Computed values

Calculations on Sb2SiS5 (space group No. 14) with r2SCAN+rVV10 yield a calculated density of 3.38 g cm⁻³, an energy relative to competing phases of 57 meV per atom and a cohesive energy (E_coh) of 3.65 eV/atom. With r2SCAN, we obtain for MnCo (space group No. 8) a calculated density of 7.73 g cm⁻³. Calculations on Ge17As21Te62 glass with r2SCAN+rVV10 (remark: a learned potential made the glass) yield a mass density (ρ) of 5.326 g cm⁻³, a Young's modulus (Y) of 19.641 GPa, an average number of nearest neighbors per atom of 2.607, an average bond length of 2.648 angstrom and an energy of formation ΔEf of 0.081 eV/atom. Calculations on MnPt (space group P4/mmm) with r2SCAN yield a calculated density of 14.13 g cm⁻³, an energy relative to competing phases of -146 meV per atom, a cohesive energy (E_coh) of 5.21 eV/atom and a N(EF) of 0.09 per eV per atom. With r2SCAN+rVV10, we obtain for yttrium platinum bismuthide (space group No. 216) a calculated density of 10.98 g cm⁻³, an energy relative to competing phases of -160 meV per atom, a cohesive energy (E_coh) of 5.47 eV/atom and a N(EF) of 0.01 per eV per atom. With r2SCAN, we obtain for Ti2WReN4 (space group No. 187) a calculated density of 11.05 g cm⁻³, a cohesive energy (E_coh) of 6.42 eV/atom and a N(EF) of 0.25 per eV per atom. With r2SCAN+rVV10, we obtain for sulfur tetrafluoride (space group No. 113) (no spin) a calculated density of 2.39 g cm⁻³ and a cohesive energy (E_coh) of 3.09 eV/atom. Calculations on NaNiCl3 (space group No. 148) with HSE06 yield a calculated density of 2.885 g cm⁻³, a mean nearest-neighbour distance of 2.486 angstrom, a unit-cell edge length a of 6.352 angstrom, a c of 18.59 angstrom and a mean Ni-site bond distance (CN = 6) of 2.430 angstrom. With vdW-DF3-opt2, we obtain for DyOBr (space group No. 166) a calculated density of 6.95 g cm⁻³ and an energy relative to competing phases of 17 meV per atom. With HSE06, we obtain for Mg2PtO4 (space group No. 55) a calculated density of 7.201 g cm⁻³, a mean nearest-neighbour distance of 2.034 angstrom, a unit-cell edge length a of 5.168 angstrom, a b lattice parameter of 9.143 angstrom, a c of 3.003 angstrom and a mean Mg-site bond distance (CN = 7) of 2.225 angstrom. With r2SCAN, we obtain for Mn5Fe (space group P4/mmm) a calculated density of 6.59 g cm⁻³, an energy relative to competing phases of 37 meV per atom, a cohesive energy (E_coh) of 3.43 eV/atom and a N(EF) of 0.75 per eV per atom. With r2SCAN, we obtain for Co54Fe20B26 glass (remark: a learned potential made the glass) a mass density (ρ) of 7.93 g cm⁻³. With r2SCAN, we obtain for ScIr2Al3 (space group No. 191) a calculated density of 8.710 g cm⁻³, a mean nearest-neighbour distance of 2.618 angstrom, a unit-cell edge length a of 5.264 angstrom, a c of 4.054 angstrom and a mean Sc-site bond distance (CN = 18) of 3.228 angstrom. Calculations on Ca2Ga2Se2S3 (space group P-3m1) with r2SCAN+rVV10 yield a calculated density of 3.64 g cm⁻³, an energy relative to competing phases of 35 meV per atom and a cohesive energy (E_coh) of 4.28 eV/atom. With r2SCAN, we obtain for Au2CdPbS4 (space group No. 31) a calculated density of 6.957 g cm⁻³, a mean nearest-neighbour distance of 2.422 angstrom, a unit-cell edge length a of 7.330 angstrom, a b lattice parameter of 7.290 angstrom, a c of 7.520 angstrom and a mean Pb-site bond distance (CN = 4) of 2.835 angstrom. Calculations on Ti8Pt8GaGe4Si3 (space group No. 119) with r2SCAN yield a calculated density of 9.55 g cm⁻³, an energy relative to competing phases of 20 meV per atom, a cohesive energy (E_coh) of 5.78 eV/atom and a N(EF) of 0.47 per eV per atom. Calculations on SrZr2VN5 (space group No. 194) with r2SCAN yield a calculated density of 5.66 g cm⁻³, an energy relative to competing phases of 221 meV per atom, a cohesive energy (E_coh) of 5.96 eV/atom and a N(EF) of 0.13 per eV per atom. Calculations on Ge38Sb14Te48 glass with r2SCAN+rVV10 (remark: a learned potential made the glass) yield a mass density (ρ) of 5.670 g cm⁻³, a Young's modulus (Y) of 30.455 GPa, an average number of nearest neighbors per atom of 2.947, an average bond length of 2.742 angstrom and an energy of formation ΔEf of 0.060 eV/atom. Calculations on ordered Mg0.75Hg0.25O (space group No. 31) with r2SCAN+rVV10 yield a calculated density of 5.40 g cm⁻³, an energy relative to competing phases of 145 meV per atom and a cohesive energy (E_coh) of 4.44 eV/atom. With r2SCAN+rVV10, we obtain for 69.3SiO2·19.6Y2O3·11.1La2O3 glass (remark: a learned potential made the glass) a mass density (ρ) of 4.061 g cm⁻³, a Young's modulus (Y) of 81.5 GPa, an average cation coordination number of 5.27, an average bond length of 2.082 angstrom and an energy of formation ΔEf of -3.40 eV/atom. With r2SCAN+rVV10, we obtain for BaSn3S4 (space group No. 166) a calculated density of 4.89 g cm⁻³, an energy relative to competing phases of 144 meV per atom and a cohesive energy (E_coh) of 4.01 eV/atom. With r2SCAN, we obtain for Sn5C2Ge3 (space group R3m) a calculated density of 5.907 g cm⁻³, a mean nearest-neighbour distance of 2.385 angstrom, a unit-cell edge length a of 4.026 angstrom, a c of 50.19 angstrom and a mean radius of the first coordination shell around the tin site of 2.457 angstrom. Calculations on carbon disulfide (space group No. 64) with HSE06+D3 yield a calculated density of 1.428 g cm⁻³, a mean nearest-neighbour distance of 1.542 angstrom, a unit-cell edge length a of 6.642 angstrom, a b lattice parameter of 5.571 angstrom, a c of 9.572 angstrom and a mean radius of the first coordination shell around the sulfur site of 1.542 angstrom. When CS2 (Cmce) is measured, the density is 1.554 g/cm³ and a = 6.344, b = 5.524, c = 8.997 Å (single crystal, 143 K, single-crystal X-ray diffraction, on the paper's own axes). Calculations on Hf4BeN2 (space group Cmcm) with r2SCAN yield a calculated density of 12.52 g cm⁻³, an energy relative to competing phases of -14 meV per atom, a cohesive energy (E_coh) of 6.78 eV/atom and a N(EF) of 0.29 per eV per atom. Calculations on LaLuAl4 (space group No. 166) with r2SCAN+rVV10 yield a calculated density of 5.69 g cm⁻³, an energy relative to competing phases of 15 meV per atom, a cohesive energy (E_coh) of 4.50 eV/atom and a N(EF) of 0.55 per eV per atom. With r2SCAN, we obtain for Pd4AgAu5 (space group No. 123) a calculated density of 15.2 g cm⁻³. Calculations on Au2Cu2SnSb (space group No. 160) with r2SCAN yield a calculated density of 10.51 g cm⁻³, a mean nearest-neighbour distance of 2.683 angstrom, a unit-cell edge length a of 4.088 angstrom, a c of 24.94 angstrom and a mean Cu-site bond distance (CN = 10) of 2.946 angstrom. Calculations on ZrMo7 (space group No. 229) with r2SCAN yield a calculated density of 9.77 g cm⁻³, an energy relative to competing phases of 52 meV per atom, a cohesive energy (E_coh) of 5.63 eV/atom and a N(EF) of 0.50 per eV per atom. Calculations on Nb3P (space group No. 82) with r2SCAN yield a calculated density of 7.80 g cm⁻³, an energy relative to competing phases of 28 meV per atom, a cohesive energy (E_coh) of 6.37 eV/atom and a N(EF) of 0.65 per eV per atom. Experimentally, Nb3P (P42/n) has a density of 7.875 g/cm³ (X-ray). With r2SCAN+rVV10, we obtain for Ag7Sb35Se58 glass (remark: a learned potential made the glass) a mass density (ρ) of 5.47 g cm⁻³. With r2SCAN, we obtain for Nb5In (space group No. 65) a calculated density of 8.67 g cm⁻³, an energy relative to competing phases of 8 meV per atom, a cohesive energy (E_coh) of 5.81 eV/atom and a N(EF) of 0.78 per eV per atom. Calculations on Ta2Te3 (space group No. 12) with r2SCAN+rVV10 yield a calculated density of 9.34 g cm⁻³, an energy relative to competing phases of -20 meV per atom, a cohesive energy (E_coh) of 5.26 eV/atom and a N(EF) of 0.32 per eV per atom.